We ran r2SCAN+rVV10 on SrCa2GeS4 in Cm and found that its mean atomic volume is 24.1 Å3/atom.

We ran r²SCAN on trigonal BiPt2O6 in P-31m and found that its mean atomic volume is 12.7 Å3/atom.

When tetragonal HfSc2Au in P4/mmm is calculated with BEEF-vdW, the mean atomic volume is 21.6 Å3/atom.

We ran MACE-MPA-0 (a learned potential that was trained on PBE), at its own relaxed structure and not DFT's on CdCl2-type NiCl2 and found that its mean atomic volume is 23.8 Å3/atom. Experimentally, NiCl2 (R-3m) has a volume of 20.31 Å³/atom (diffraction).

We ran r²SCAN on rhombohedral ZnPtO3 in R-3 and found that its mean atomic volume is 10.8 Å3/atom.

We ran r2SCAN+rVV10 on orthorhombic K2Cu3Se3 in Cmc2_1 and found that its mean atomic volume is 26.7 Å3/atom.

We ran PET-OMat-S+D3(BJ) (machine-learned potential) on orthorhombic CdZn4S3Te2 in Imm2 and found that its mean atomic volume is 23.9 Å3/atom.

We ran HSE on trigonal NaInHfF6 in P312 and found that its mean atomic volume is 19.1 Å3/atom.

When rhombohedral Hf4C3 in R-3m is calculated with r²SCAN, the mean atomic volume is 14.2 Å3/atom.

When triclinic Ga2Al3Sb3Te3 in P1 is calculated with r2SCAN+rVV10, the mean atomic volume is 30.0 Å3/atom.

We ran LDA on tetragonal Be2SSe in P-4m2 (pressure: 2 GPa) and found that its mean atomic volume is 14.7 Å3/atom.

When epsilon-Ag3Sn ((001) in-plane biaxial strain of +2%) is calculated with LDA, the mean atomic volume is 17.8 Å3/atom. As measured, unstrained Ag3Sn (Pmmn) has a volume of 18.49 Å³/atom (diffraction).

When monoclinic LiSO3F in C2/m ((001) in-plane biaxial strain of +0.75%) is calculated with HSE06+D3(BJ), the mean atomic volume is 12.7 Å3/atom. Experimentally, unstrained LiSO3F (C2/m) has a volume of 13.50 Å³/atom (diffraction).

When tetragonal V4Mn3Rh in P4/mmm is calculated with r²SCAN, the mean atomic volume is 13.6 Å3/atom.

We ran r2SCAN+rVV10 on triclinic C14H17FO4 in P-1 and found that its mean atomic volume is 8.3 Å3/atom.

We ran rev-vdW-DF2 on tetragonal P in P4_2/mnm and found that its mean atomic volume is 18.0 Å3/atom. In experiments on P (Cmce), the volume is 19.03 Å³/atom (293 K, diffraction).

When monoclinic La2H2Te2SeS in Pm is calculated with MS1, the mean atomic volume is 27.6 Å3/atom.

We ran Stillinger-Weber (force field) on Cd2Hg2SeTe3 in R3m and found that its mean atomic volume is 32.2 Å3/atom.

When tetragonal LaAu2GeSi in I4mm is calculated with vdW-DF3-opt2, the mean atomic volume is 20.2 Å3/atom.

When RbTlZnBr4 in P21/m is calculated with r2SCAN+rVV10, the mean atomic volume is 32.8 Å3/atom.

When MoF4 in I4/mmm is calculated with r2SCAN+U+rVV10, the mean atomic volume is 12.5 Å3/atom.

We ran r²SCAN on tetragonal V2Ni in P4_2/mnm and found that its mean atomic volume is 12.2 Å3/atom.

We ran r²SCAN on D019 TiCo3 in P6_3/mmc and found that its mean atomic volume is 11.6 Å3/atom. As measured, TiCo3 (Pm-3m) has a volume of 11.38 Å³/atom (diffraction).

We ran LDA on monoclinic SrMnCl4 in P2/m and found that its mean atomic volume is 24.3 Å3/atom.

When SnHBr3 in P63 is calculated with MACE-MPA-0+D3(BJ) (machine-learned potential), the mean atomic volume is 32.3 Å3/atom.

When Hg2Te in P-3m1 is calculated with r²SCAN, the mean atomic volume is 27.8 Å3/atom.

We ran MS2 on tetragonal Mg2CuGaTe4 in I-42m and found that its mean atomic volume is 30.0 Å3/atom.

When BaCu4SbAs2 in P4/mmm is calculated with r²SCAN, the mean atomic volume is 20.0 Å3/atom.

When rhombohedral Zn3InFeO6 in R3m is calculated with r²SCAN (remark: doubtful), the mean atomic volume is 12.0 Å3/atom.

When CsLiFe2I8 in P-3 is calculated with r2SCAN+U+rVV10, the mean atomic volume is 38.7 Å3/atom.

When cubic PtGaGe in F-43m is calculated with AM05, the mean atomic volume is 17.5 Å3/atom.

We ran r²SCAN on tetragonal TaCo2Ir in P4/mmm and found that its mean atomic volume is 13.0 Å3/atom.